* tetragonal Ag2CuNTe4 in I-4, tetragonal: PET-MAD-S 1.6 (machine-learned potential) (remark: doubtful: it relaxed to a cell whose proportions differ from the given one's by over 8%; without LO-TO splitting) highest Γ-point phonon frequency 394 cm⁻¹
* tetragonal LaCu2P2 in I4/mmm, tetragonal: DFT (r2SCAN) (remark: without LO-TO splitting) highest Γ-point phonon frequency 295 cm⁻¹
* rhombohedral Sn4SSeTe2 in R-3m, rhombohedral, lattice parameters set to Pb4SSeTe2 values: PET-MAD-S 1.6 (machine-learned potential) (remark: without LO-TO splitting) highest Γ-point phonon frequency 177 cm⁻¹
* trigonal Zr6O2N in P-31m, trigonal: SevenNet-0 (machine-learned potential) (remark: without LO-TO splitting) highest Γ-point phonon frequency 421 cm⁻¹
* Ga4Al2As3P3 in P3m1: PET-OMAD-S (machine-learned potential) (remark: without LO-TO splitting) highest Γ-point phonon frequency 427 cm⁻¹
* Zr2AlO5 in Cmcm: MACE-MPA-0 (machine-learned potential) (remark: without LO-TO splitting) highest Γ-point phonon frequency 633 cm⁻¹
* Fe4Pt3Ni in Pmmm: EAM (force field) (remark: without LO-TO splitting) highest Γ-point phonon frequency 259 cm⁻¹
* orthorhombic CaTe2O5 in Pbcn, orthorhombic: DFT (r2SCAN) (remark: without LO-TO splitting) highest Γ-point phonon frequency 813 cm⁻¹
* tetragonal BSi2P in I-42d, tetragonal: DFT-PBEsol (remark: without LO-TO splitting) highest Γ-point phonon frequency 763 cm⁻¹
* trigonal Ti3MoC2As2 in P3m1, trigonal: DFT-PBEsol (remark: without LO-TO splitting) highest Γ-point phonon frequency 644 cm⁻¹
* MgHgSe2 in R3m: r²SCAN+rVV10 (remark: without LO-TO splitting) highest Γ-point phonon frequency 276 cm⁻¹
* cubic MgTiIrIn in F-43m, cubic: N12 (remark: without LO-TO splitting) highest Γ-point phonon frequency 306 cm⁻¹
* trigonal Ba3S2Se in P-3m1, trigonal: PET-OMat-S (machine-learned potential) (remark: without LO-TO splitting) highest Γ-point phonon frequency 223 cm⁻¹
* β-brass (CuZn) in Pm-3m, cubic, (111) biaxial strain, ε = +1.5%: DFT (LDA) (remark: without LO-TO splitting) highest Γ-point phonon frequency 243 cm⁻¹
* Ti4SiC2As in P-6m2: PET-OMat-S (machine-learned potential) (remark: without LO-TO splitting) highest Γ-point phonon frequency 606 cm⁻¹
* orthorhombic Ga2Al2PAs3 in Pmm2, orthorhombic: DFT-PBEsol (remark: without LO-TO splitting) highest Γ-point phonon frequency 419 cm⁻¹
* monoclinic barium metatitanate in P2_1/m, monoclinic: DFT-PBEsol (remark: without LO-TO splitting) highest Γ-point phonon frequency 813 cm⁻¹; vs measured: BaTiO3 (tetragonal perovskite, P4mm): highest zone-centre phonon 520 cm⁻¹ (powder, 300 K, Raman spectroscopy)
* Na2AlGaS4 in I-42m: WC (remark: without LO-TO splitting) highest Γ-point phonon frequency 454 cm⁻¹
* Pt6SnPb5 in R32, -0.75% biaxial strain in the (0001) plane: DFT-PBEsol (remark: without LO-TO splitting) highest Γ-point phonon frequency 172 cm⁻¹
* trigonal CdZn3S3Te in P3m1, trigonal, +0.75% [1-100] uniaxial strain: hybrid DFT (HSE06) (remark: without LO-TO splitting) highest Γ-point phonon frequency 331 cm⁻¹